Simulation summary

formula  symmetry  system  method  remark  result  experiment
LiCs2F3  No. 12  -  r2SCAN  -  field gradient Vzz (Li) 0.074 ×10²¹ V/m²; field gradient's asymmetry (Li) 0.36; quadrupole coupling size (Li) 0.071 MHz; highest NQR line (Li) 0.036 MHz  -
Tl2SCl6  No. 71  -  PBEsol  -  lowest optical phonon at the zone centre (negative if imaginary) 27.99 cm⁻¹; mean electronic relative permittivity 5.134; long-wavelength refractive index (mean over directions) 2.266  -
SnSb2O6  P-31m  -  r2SCAN  -  nearest neighbours (Sb–O) 2.00 Å; nearest neighbours (Sn–O) 2.52 Å  -
Bi2PbO4  No. 12  -  r²SCAN+rVV10  -  hole density of states mass 2.7 m_e; effective density of valence states at 300 K 1.1e+20 per cm³; distance to the next valence band 0.01 eV  -
Fm-3m Pt(110) on Fm-3m Mg2Si(111)  -  -  r²SCAN+rVV10  this method failed a lab check: work of separation  work of separation 3.83 J/m²  -
Pb2(CO3)F2  Pbcn  -  r2SCAN  -  highest phonon frequency 1472 cm-1; highest longitudinal phonon frequency at gamma 1472 cm-1; mean phonon frequency 365 cm-1; Debye temperature of the mean phonon frequency 700 K; widest phonon gap 354 cm-1; zero point energy 67.8 meV/atom  -
Ag2Mo3O10  C2/m  -  r2SCAN  -  mean Bader charge (Ag) 0.78 e; mean Bader charge (Mo) 2.82 e; mean Bader charge (O) -1.00 e  -
linnaeite (tricobalt tetrasulfide)  -  -  PBE+D3  D3 may have made this false  lattice constant a 9.192 Å  a = 9.401 Å (linnaeite, spinel type, 298 K, X-ray diffraction)
WNpTlO6  No. 12  -  r2SCAN  -  volume 17 Å³ per atom  -
Mg11Sr  No. 141  -  r2SCAN  -  energy of formation 0.0 eV per atom  -
ordered Sc0.25Al0.75N  No. 8  vacant scandium site (VSc), Δμ at the growth limit of lowest defect ΔH_f  r²SCAN with HSE06 band edges  further charges may be stable  formation energy with Fermi level in mid gap 5.66 eV  -
CdRh4Gd  No. 216  -  r2SCAN  -  reflectance (450 nm) 61 %; reflectance (550 nm) 63 %; reflectance (633 nm) 66 %; reflectance (650 nm) 66 %  -
C10H21ClN2O  No. 4  -  r²SCAN+rVV10  -  energy above hull 116 meV/atom; cohesive energy 4.25 eV/atom; density 1.28 g/cm³  -
GaAgSr6  No. 139  -  r2SCAN  -  net moment 0.0 μB per atom  -
LuSbS3  No. 62  -  r²SCAN+rVV10  -  bulk modulus 39 GPa  -
Ti3MgLa4O12  No. 2  -  HSE06  -  sizes of the largest moments within atomic spheres (Ti) 0.65 μB  -
gallium selenide (GaSe)  No. 194  in the GaS lattice  r²SCAN+D3(BJ)-ATM  -  calculated band gap 1.5 eV  unstrained GaSe (P63/mmc): band gap = 2.0 eV
amorphous Te49Se26As25  -  -  r²SCAN+rVV10  a learned potential made the glass  static dielectric constant 28.2  -
Sn2Ru  No. 140  -  r2SCAN  -  superconducting gap 0.11 meV; London penetration depth 43 nm; coherence length 850 nm; Sommerfeld coefficient with phonon enhancement 5.6 mJ/(K² mol of formula units); states of both spins at Fermi level 0.53 per eV per atom; plasma energy 5.5 eV  -
PaI3Br  No. 12  -  r²SCAN+rVV10 shifted to the HSE06 gap  -  onset of direct absorption at 1 per μm 3.18 eV; calculated onset above band gap 0.42 eV; onset of direct absorption at 10 per μm 4.47 eV; direct absorption at 589 nm 0.00 per μm; efficiency of an ideal solar cell 0.5 μm thick by direct absorption 1.4 %  -
Hf3C2N  P-3m1  -  r²SCAN+rVV10  -  density 13.07 g/cm³; energy above competing phases 7 meV/atom; cohesive energy 8.19 eV/atom; states at Fermi level 0.15 per eV per atom  -
TiCrSr2O6  No. 12  -  r²SCAN+U  -  distance to the next valence band of its spin 0.01 eV  -
K2H7P3O9(010) slab  No. 2  H termination above KH, from the bulk band edges  r2SCAN  -  surface electron affinity -0.6 eV  -
orthorhombic SrRuO3(010)/tetragonal BaTiO3(100)  -  -  r²SCAN+rVV10  -  shortest distance across 1.91 Å; interface dipole -2.89 eV  -